{"compound": "RbZnBe3F9", "space_group": "P-6c2, no. 188", "system": "Al_Be center, in the growth environment that most promotes this defect", "method": "r2SCAN with HSE06 band edges", "formation energy with Fermi level in mid gap [eV]": 0.65}
{"compound": "MoSb2O6", "space_group": "P-1", "system": "holes", "method": "r2SCAN + spin-orbit coupling", "Seebeck coefficient at 300 K (doping 1e+18 per cm³) [μV/K]": 640, "Seebeck coefficient at 300 K (doping 1e+19 per cm³) [μV/K]": 442, "Seebeck coefficient at 300 K (doping 1e+20 per cm³) [μV/K]": 246, "Seebeck coefficient at 300 K (doping 1e+21 per cm³) [μV/K]": 68}
{"compound": "MgZr2N3", "space_group": "Immm, no. 71", "method": "r2SCAN", "least plasma energy over polarisations [eV]": 4.22, "ratio of the second-greatest to the greatest of the three principal plasma energies": 0.88, "share of sunlight that a flat surface absorbs [%]": 49, "transmittance of daylight through a film 10 nm thick [%]": 73, "plasmonic quality −ε1/ε2 at 633 nm": 0.00, "reflectance at 633 nm [%]": 38}
{"compound": "La3Mg11", "space_group": "Immm", "method": "r2SCAN", "states at the Fermi level per eV per atom of its element (La 5d)": 1.58, "states at the Fermi level per eV per atom of its element (La 4f)": 0.090}
{"compound": "MoTeS4", "space_group": "P2/m", "method": "r2SCAN+rVV10", "lowest optical phonon at the zone centre (negative if imaginary) [cm⁻¹]": 83.90}
{"compound": "MnP-type nickel germanide", "method": "HSE12s", "volume [Å³/atom]": 13.1, "lab value": "volume 13.40 Å³/atom (diffraction)"}
{"compound": "Au3InGaSb", "space_group": "P21/m, no. 11", "method": "r2SCAN", "electrons per atom (filled shells, Sb 5p)": 3.3, "band centre from the Fermi level (filled shells, Sb 5p) [eV]": -3.62}
{"compound": "Ti3Ta3Sn2", "space_group": "R32, no. 155", "method": "r2SCAN", "states at Fermi level with spin-orbit coupling [per eV per atom]": 1.23}
{"compound": "ordered In0.6Ga0.4N", "space_group": "I-4m2, no. 119", "system": "O_N center (next to 4 Ga), 1/25 substitution", "method": "HSE06", "calculated widest gap near the Fermi level [eV]": 0.904, "calculated gap between filled and empty levels [eV]": 0.000}
{"compound": "CuAu-type In0.5Ga0.5As", "system": "(V_Ga + Be_Ga) complex, ordered alloy", "method": "HSE06", "remark": "Be_Ga–v_Ga(-1) can rearrange into a lower defect; Be_Ga–v_Ga can rearrange into a lower defect", "transition level above valence band (-1/-2) [eV]": 0.24, "transition level below conduction band (-1/-2) [eV]": 0.39}
{"compound": "MgAu2Sn", "space_group": "Fm-3m", "method": "PET-OMat-S (machine-learned potential)", "lowest optical phonon at the zone centre (negative if imaginary) [cm⁻¹]": 58.68}
{"compound": "Li2CaBr4", "space_group": "C2/m, no. 12", "method": "r2SCAN+rVV10", "volume [Å³/atom]": 27.6}
{"compound": "Ti3Co2Rh", "space_group": "P4/mmm, no. 123", "method": "r2SCAN", "shear modulus [GPa]": 76.8, "Young's modulus [GPa]": 201, "Poisson ratio": 0.31, "density [g/cm³]": 7.29, "hydrostatic bulk modulus [GPa]": 177, "universal anisotropy index": 0.08}
{"compound": "CsCaTiBr6", "space_group": "C2", "method": "r2SCAN+U+rVV10 shifted to the HSE06 gap", "refractive index at long wavelengths": 1.74, "electronic permittivity": 3.02, "refractive index at 589 nm": 1.78, "birefringence at long wavelengths": 0.026, "birefringence at 589 nm": 0.035, "onset of direct absorption at 1 per μm [eV]": 2.82}
{"compound": "Co3Cr4(PO4)6", "space_group": "P-1, no. 2", "method": "r2SCAN+U", "distance to the next valence band of its spin [eV]": 0.01}
{"compound": "Pd12SiBi3", "space_group": "P4/mmm, no. 123", "method": "r2SCAN", "resistivity times mean free path along worst axis [×10⁻¹⁶ Ω m²]": 20.0}